Computed values

Task: estimate the HSE06 result for CdGa2SiN4 [I-42m] (at 10 GPa).
Answer: theoretical bandgap 3.14 eV

Task: estimate the DD-r2SCANH with spin-orbit coupling result for AlCdNaS4Zn [I-4, tetragonal].
Answer: theoretical bandgap 4.08 eV

Task: estimate the r2SCAN+rVV10 result for the sodium scandium uranium selenide Na3Sc3USe8 [R-3m, rhombohedral].
Answer: theoretical bandgap 0.79 eV

Q: What does HSE06 give for Nb2VMn3 intermetallic [P4/mmm, tetragonal] (+1% equibiaxial strain in (110))?
A: The theoretical bandgap is 0.00 eV.

Q: What does vdW-DF3-opt2 give for the copper zinc germanide Cu4ZnGe2 [P4/mmm, tetragonal]?
A: The theoretical bandgap is 0.00 eV.

Task: estimate the r²SCAN result for Co3NiP4 [Pm].
Answer: theoretical bandgap 0.00 eV

Q: What does HSE06 give for a disordered solid solution of AgAlS1.5Te0.5 [I-42d, tetragonal]?
A: The theoretical bandgap is 2.31 eV.

Task: estimate the r²SCAN result for Ti5NbRu4 intermetallic [P4/mmm, tetragonal].
Answer: theoretical bandgap 0.00 eV

Q: What does r²SCAN give for ordered Ta0.5Nb0.5N [Imm2, orthorhombic] (+0.8% equibiaxial strain in (001))?
A: The theoretical bandgap is 0.00 eV.

Task: estimate the HSE06 result for CaO8P2Pu [C2/m, monoclinic].
Answer: theoretical bandgap 2.74 eV

Q: What does optB88-vdW give for MgSrCu2 intermetallic [P63/mmc, hexagonal]?
A: The theoretical bandgap is 0.00 eV.

Task: estimate the rMS-RPBEl result for the (110) surface of MgYPdAu [F-43m] (9.6 Å film).
Answer: theoretical bandgap 0.00 eV

Q: What does r2SCAN+U give for VOF [P2/m]?
A: The theoretical bandgap is 0.81 eV.

Q: What does sX-LDA give for ZnBi2O6 [P-31m]?
A: The theoretical bandgap is 1.41 eV.
In experiments on ZnBi2O6 (P42/mnm), the band gap is 1.8 eV (approximate, n-type conducting).

Q: What does PBEsol give for the calcium manganese oxide Ca5Mn5O13 [P4/m, tetragonal] (remark: not the ground state)?
A: The theoretical bandgap is 0.00 eV.

Q: What does r2SCAN+D3(BJ)-ATM give for O8SiSn6 [F-43m, cubic] (sheared by +1.12% between the [110] and [001] axes)?
A: The theoretical bandgap is 1.92 eV.

Q: What does HSE06 give for GeBi2SeTe3 [R3m] (+1.2% biaxial strain in the (11-20) plane)?
A: The theoretical bandgap is 0.29 eV.

Task: estimate the HSE06 result for Sr3Ni2O5 [Immm].
Answer: theoretical bandgap 2.33 eV

Q: What does HSE06 give for Sr2RuCdO6 [C2/m] (remark: doubtful)?
A: The theoretical bandgap is 0.71 eV.

Q: What does HSE06 give for the manganese tantalum vanadium oxide MnTaVO6 [P-31c, trigonal]?
A: The theoretical bandgap is 2.07 eV.

Task: estimate the GW (G0W0@HSE06) result for tetragonal BaO2 [I4/mmm].
Answer: theoretical bandgap 4.47 eV

Q: What does r2SCAN+U give for the copper iron oxide Cu4Fe2O5 [Pc, monoclinic]?
A: The theoretical bandgap is 0.76 eV.

Q: What does HSE06 give for MgMnCo2 [P4/mmm] (remark: doubtful: it relaxed to a cell whose proportions differ from the given one's by over 8%)?
A: The theoretical bandgap is 0.00 eV.

Q: What does HSE06 give for actinium oxychloride [P4/nmm, tetragonal]?
A: The theoretical bandgap is 5.87 eV.

Task: estimate the HSE06 result for the calcium manganese ruthenium oxide Ca2MnRuO6 [P21/m, monoclinic].
Answer: theoretical bandgap 0.75 eV

Q: What does HSE06 give for the barium cerium uranium arsenide Ba3Ce2UAs6 [C2/m, monoclinic]?
A: The theoretical bandgap is 0.00 eV.

Task: estimate the HSE06 result for W2MoAl intermetallic [P42/mmc, tetragonal].
Answer: theoretical bandgap 0.00 eV

Q: What does r²SCAN give for Mg2Rh5SiP2 [P4/mbm]?
A: The theoretical bandgap is 0.00 eV.

Task: estimate the r2SCAN+rVV10 result for the barium strontium nickel germanide BaSrNiGe [R3m, rhombohedral].
Answer: theoretical bandgap 0.00 eV

Task: estimate the TPSS result for the barium calcium gold phosphide BaCaAu2P2 [P-3m1, trigonal].
Answer: theoretical bandgap 0.00 eV

Task: estimate the mBJ result for brannerite-type zinc metavanadate (uniaxial [001] strain of -2%).
Answer: theoretical bandgap 2.54 eV
In the lab, unstrained ZnV2O6 (C2/m) shows a band gap of 2.09 eV (powder, diffuse reflectance).

Task: estimate the HSE06 result for the rubidium magnesium iodide Rb2MgI4 [P21/m, monoclinic].
Answer: theoretical bandgap 4.62 eV